DFT results

Formula & Space group & Case & experiment & Functional & Remark & Result \\
\hline
LaRh5Ge2 & Immm & - & - & DFT (r2SCAN) & - & electrons per atom (filled shells, Ge 4s) 1.3; band centre from the Fermi level (filled shells, Ge 4s) -9.50 eV; electrons per atom (filled shells, Ge 4p) 2.6; band centre from the Fermi level (filled shells, Ge 4p) -4.03 eV \\
Fr4CoO4 & C2/m & - & - & r²SCAN+U+rVV10 & - & net magnetic moment 0.00 μB/atom \\
BaLa2NiO5 & Immm & - & - & r²SCAN+U & - & net magnetic moment 0.00 μB/atom \\
MgAgZn2 & I-4m2 & - & - & DFT (r2SCAN) & - & states at the Fermi level 0.22 per eV per atom \\
Y2MnAl3 & P6_3/mmc & - & - & DFT (r2SCAN) & - & absorption of a small sphere in water (400 to 700 nm) 16 μm²/μm³; absorption of a small sphere in water (700 to 1350 nm) 5.5 μm²/μm³ \\
Rb4NpF10 & I4/m & - & - & r²SCAN+U & - & field gradient Vzz (Rb) 3.97 ×10²¹ V/m²; field gradient's asymmetry (Rb) 0.93; quadrupole coupling size (Rb) 12.8 MHz; highest NQR line (Rb) 7.27 MHz \\
SrLa2HfO6 & R-3 & - & - & MACE-MPA-0+D3(BJ) (machine-learned potential) & - & elastic constant C44 42.00 GPa; Poisson's ratio (Hill average) 0.265; longitudinal speed of sound in a polycrystal 4.947 km/s; transverse speed of sound in a polycrystal 2.796 km/s; elastic Debye temperature 367.9 K \\
MgW2N4 & Pnnm & (210) surface & - & DFT (r2SCAN) & - & surface energy 1.05 J/m2 \\
CoNi3Ge2 & P4mm & - & - & PET-OMat-S (machine-learned potential) & - & formation energy -0.21 eV/atom \\
NaErS2 & R-3m & - & - & hybrid DFT (HSE06) & 4f levels left out & theoretical least direct gap 4.21 eV \\
Hf4CoGa & I422 & - & - & DFT (r2SCAN) & - & mean Bader basin volume (Hf) 18.3 Å³; mean Bader basin volume (Co) 18.8 Å³; mean Bader basin volume (Ga) 20.3 Å³ \\
Cs2CaF4 & I4/mmm & - & - & DFT (r2SCAN) & without LO-TO splitting & highest zone-center phonon frequency 392 cm-1 \\
silver dicyanamide & Pnma & under 2 GPa pressure & AgC2N3 (Pnma) at ambient pressure: volume 14.53 Å³/atom (diffraction) & DFT-PBEsol & - & volume 13.2 Å³/atom \\
InCr5S8 & C2/m & - & - & DFT (r2SCAN) & has imaginary modes; without LO-TO splitting & highest zone-center phonon frequency 379 cm-1 \\
KCd(NO2)3 & R3 & - & - & DFT (r2SCAN) & - & mean longitudinal polar phonon 26 meV \\
NiMnIO6 & C2/c & - & - & r²SCAN+U & - & electrons per atom (filled shells, Ni 3d) 8.2; band centre from the valence band top (filled shells, Ni 3d) -3.05 eV; electrons per atom (filled shells, Mn 3d) 4.9; band centre from the valence band top (filled shells, Mn 3d) -3.90 eV; electrons per atom (filled shells, I 5p) 1.4; band centre from the valence band top (filled shells, I 5p) -7.41 eV \\
Ta3Pd2 & I4/mmm & - & - & v2-sregTM & - & density of states within about 0.2 eV of the Fermi level 0.690 states/eV per atom \\
iron trialuminide & P4_2/mnm & - & - & DFT (r2SCAN) & - & mean static permittivity 40.2; mean polar phonon 39 meV; mean phonon 35 meV \\
V5P3 & P63/mcm & - & - & DFT (r2SCAN) & - & Curie Weiss temperature -96 K \\
YSc2NpO8 & Cmmm & - & - & r²SCAN + SOC & - & valence spin splitting 0.00 meV; valence spin splitting coefficient α 0.00 eV Å; conduction spin splitting 0.00 meV; conduction spin splitting coefficient α 0.00 eV Å \\
ScHf3Pt2 & Pmc2_1 & - & - & DFT (r2SCAN) & - & field gradient Vzz (Sc) -2.07 ×10²¹ V/m²; field gradient's asymmetry (Sc) 0.12; quadrupole coupling size (Sc) 11.0 MHz; highest NQR line (Sc) 2.36 MHz \\
NbMo3Se7Te & P3m1 & under 4.5 GPa pressure & - & rVV10 & - & density of states within about 0.4 eV of the Fermi level 0.281 states/eV per atom \\
PbTi2O6 & C2/m & - & - & DFT (r2SCAN) & - & strongest Raman line 722 cm-1; strongest Raman line percent of area 20; strongest Raman line efficiency 2000 ×10⁻⁹ per cm per sr; total Raman efficiency 9800 ×10⁻⁹ per cm per sr; mean electronic permittivity 6.50 \\
Ce3Ga3Ge2O10S3 & P-62c & - & - & rVV10 & - & volume 16.1 Å³/atom \\